First-principles data

- Ge3 O8 Ti1 (C222, orthorhombic): r²SCAN mean linear thermal expansivity at 300 K 3.794 10⁻⁶/K, Grüneisen coefficient at a temperature of 300 K 0.826, constant-pressure heat capacity at 300 K 209.6 J/(mol K), S_298.15 175.4 J/(mol K)
- ruthenium (Ru), +1.12% shear, axes [1-100] and [0001]: PBEsol+DMFT Sommerfeld coefficient γ 2.185 mJ/(mol K²); vs expt.: unstrained Ru (P63/mmc): Sommerfeld coefficient = 3 mJ/(mol K²)
- zircon-type dysprosium vanadate (DyVO4): r2SCAN, harmonic r2SCAN ratio of the top to the bottom of the first phonon gap (1 if gapless) 1.51, ZPVE (r²SCAN) 71.7 meV/atom, S_vib(298 K, r2SCAN) 120.6 J/(mol K); vs expt.: standard entropy = 148.3 J/(mol K) (298.15 K, adiabatic calorimetry)
- Ni1 Ru3 W4 (Fmmm, orthorhombic): PBEsol+DMFT Sommerfeld coefficient γ 15.120 mJ/(mol K²)
- W3MoC4 (P-6m2): PBEsol+DMFT Sommerfeld coefficient γ 2.976 mJ/(mol K²)
- La3 Se6 Y2 (R-3m, rhombohedral): r2SCAN+rVV10 distance to the convex hull 74 meV/atom, E_coh per atom 5.60 eV per atom, Fermi-level density of states 0.39 per eV per atom, band-structure Sommerfeld coefficient γ_band 10.2 mJ/(mol K²), ρ 5.70 g/cm3
- YNiCuIn (F-43m): r²SCAN distance to the convex hull 100 meV/atom, E_coh per atom 4.10 eV per atom, Fermi-level density of states 0.64 per eV per atom, band-structure Sommerfeld coefficient γ_band 6.00 mJ/(mol K²), ρ 7.76 g/cm3
- Ag1 Au1 Cd2 (Fm-3m, cubic): r²SCAN distance to the convex hull 3 meV/atom, E_coh per atom 2.27 eV per atom, Fermi-level density of states 0.24 per eV per atom, band-structure Sommerfeld coefficient γ_band 2.28 mJ/(mol K²), ρ 11.75 g/cm3, DFT+SOC formation energy -0.160 eV per atom
- Cu2ZrIn (Fm-3m): r²SCAN distance to the convex hull 0.0 meV/atom, E_coh per atom 4.25 eV per atom, Fermi-level density of states 0.32 per eV per atom, band-structure Sommerfeld coefficient γ_band 3.00 mJ/(mol K²), ρ 8.49 g/cm3
- anti-Th3P4-type La4Sb3: r2SCAN+rVV10 phonon entropy at 50 K 56.7 J/(mol K), phonon entropy at 100 K 143.5 J/(mol K), phonon entropy at 200 K 253.4 J/(mol K), phonon entropy at 298 K 321.3 J/(mol K), phonon entropy at 600 K 441.7 J/(mol K), phonon entropy at 1000 K 530.6 J/(mol K)
- Ca1 La2 O6 Zr1 (R3, rhombohedral): r²SCAN phonon entropy at 50 K 18 J/(mol K), phonon entropy at 100 K 61 J/(mol K), phonon entropy at 200 K 153 J/(mol K), phonon entropy at 298 K 229 J/(mol K), phonon entropy at 600 K 386 J/(mol K), phonon entropy at 1000 K 509 J/(mol K)
- Al4 Co1 Rh3 (P4/mmm, tetragonal): r²SCAN distance to the convex hull 2 meV/atom, E_coh per atom 5.43 eV per atom, Fermi-level density of states 0.23 per eV per atom, band-structure Sommerfeld coefficient γ_band 4.40 mJ/(mol K²), ρ 7.73 g/cm3
- Ba4Sr12LaAsS16 (I4/m): r2SCAN+rVV10, harmonic, at constant volume r²SCAN-calculated harmonic lattice heat capacity C_v at 298 K 806 J/(mol K)
- ScMgIn (P63/mmc): r²SCAN distance to the convex hull 0.0 meV/atom, E_coh per atom 3.10 eV per atom, Fermi-level density of states 0.20 per eV per atom, band-structure Sommerfeld coefficient γ_band 1.38 mJ/(mol K²), ρ 4.62 g/cm3
- C1 Cr2 N1 (Ama2, orthorhombic): PBEsol+DMFT Sommerfeld coefficient γ 6.672 mJ/(mol K²)
- Mn1 Ta2 V3 (P63/mmc, hexagonal): r²SCAN distance to the convex hull 21 meV/atom, E_coh per atom 5.70 eV per atom, Fermi-level density of states 0.41 per eV per atom, band-structure Sommerfeld coefficient γ_band 5.76 mJ/(mol K²), ρ 10.92 g/cm3, DFT+SOC formation energy -0.173 eV per atom
- 2H-vanadium ditelluride (VTe2): PBEsol+DMFT Sommerfeld coefficient γ 18.381 mJ/(mol K²)
- Ba3 O26 Si4 Ta6 (P-62m, hexagonal): r²SCAN C_V,m at 50 K 129 J/(mol K), C_V,m at 100 K 316 J/(mol K), C_V,m at 200 K 566 J/(mol K), C_V,m at 298 K 702 J/(mol K), C_V,m at 600 K 874 J/(mol K), C_V,m at 1000 K 932 J/(mol K)
- I4 Pb1 Sr4 (C2/m, monoclinic): r2SCAN+rVV10 phonon entropy at 50 K 108.0 J/(mol K), phonon entropy at 100 K 230.4 J/(mol K), phonon entropy at 200 K 376.2 J/(mol K), phonon entropy at 298 K 463.5 J/(mol K), phonon entropy at 600 K 619.2 J/(mol K), phonon entropy at 1000 K 733.5 J/(mol K)
- Y4InSe3 (Cmmm): r2SCAN+rVV10 distance to the convex hull 31 meV/atom, E_coh per atom 5.19 eV per atom, Fermi-level density of states 0.39 per eV per atom, band-structure Sommerfeld coefficient γ_band 7.44 mJ/(mol K²), ρ 5.82 g/cm3
- Ag2 Ba1 Se2 (I4/mmm, tetragonal): PBEsol S_298.15 238.40 J/(mol K)
- La5Sn3 (P63/mcm): r²SCAN distance to the convex hull 0.0 meV/atom, E_coh per atom 4.51 eV per atom, Fermi-level density of states 0.57 per eV per atom, band-structure Sommerfeld coefficient γ_band 10.64 mJ/(mol K²), ρ 6.27 g/cm3, DFT+SOC formation energy -0.835 eV per atom
- 211 MAX phase Ta2AlC: r²SCAN phonon entropy at 50 K 5.6 J/(mol K), phonon entropy at 100 K 26.0 J/(mol K), phonon entropy at 200 K 64.8 J/(mol K), phonon entropy at 298 K 94.8 J/(mol K), phonon entropy at 600 K 156.4 J/(mol K), phonon entropy at 1000 K 205.2 J/(mol K)
- CuAl2-type iron digermanide (FeGe2), +3% uniaxial strain parallel to [100]: PBEsol+DMFT Sommerfeld coefficient γ 35.43 mJ/(mol K²)
- CrF3 (R-3c): r2SCAN+U C_V,m at 50 K 8.8 J/(mol K), C_V,m at 100 K 30.8 J/(mol K), C_V,m at 200 K 62.8 J/(mol K), C_V,m at 298 K 78.8 J/(mol K), C_V,m at 600 K 93.6 J/(mol K), C_V,m at 1000 K 97.6 J/(mol K); vs expt.: heat capacity = 78.72 J/(mol K) (298.15 K, evaluated compilation)
- La3 O12 Rh4 Sr1 (Pm, monoclinic): r²SCAN distance to the convex hull 0.0 meV/atom, E_coh per atom 5.73 eV per atom, Fermi-level density of states 0.35 per eV per atom, band-structure Sommerfeld coefficient γ_band 16.6 mJ/(mol K²), ρ 7.40 g/cm3
- Mg2In3Sn2 (P-1): r²SCAN distance to the convex hull 100 meV/atom, E_coh per atom 2.46 eV per atom, Fermi-level density of states 0.42 per eV per atom, band-structure Sommerfeld coefficient γ_band 6.93 mJ/(mol K²), ρ 6.03 g/cm3, DFT+SOC formation energy -0.011 eV per atom
- Ga1 P1 Zr2 (Cmcm, orthorhombic): r²SCAN distance to the convex hull 0.0 meV/atom, E_coh per atom 5.54 eV per atom, Fermi-level density of states 0.39 per eV per atom, band-structure Sommerfeld coefficient γ_band 3.68 mJ/(mol K²), ρ 6.20 g/cm3
- C1 Cr1 Mo1 (P21/c, monoclinic): r²SCAN distance to the convex hull 66 meV/atom, E_coh per atom 5.62 eV per atom, Fermi-level density of states 0.64 per eV per atom, band-structure Sommerfeld coefficient γ_band 4.53 mJ/(mol K²), ρ 7.68 g/cm3
- Co2 Ga5 Ti1 (I4/mmm, tetragonal): r²SCAN distance to the convex hull 46 meV/atom, E_coh per atom 3.82 eV per atom, Fermi-level density of states 0.47 per eV per atom, band-structure Sommerfeld coefficient γ_band 8.80 mJ/(mol K²), ρ 7.86 g/cm3
- C3 N2 V2 Zr3 (I4/mmm, tetragonal): PBEsol+DMFT Sommerfeld coefficient γ 16.14 mJ/(mol K²)
- Mo1 S2 Se2 Te2 W2 (P3m1, trigonal), biaxially strained by -3% in the (0001) plane: PBEsol+DMFT Sommerfeld coefficient γ 0.990 mJ/(mol K²)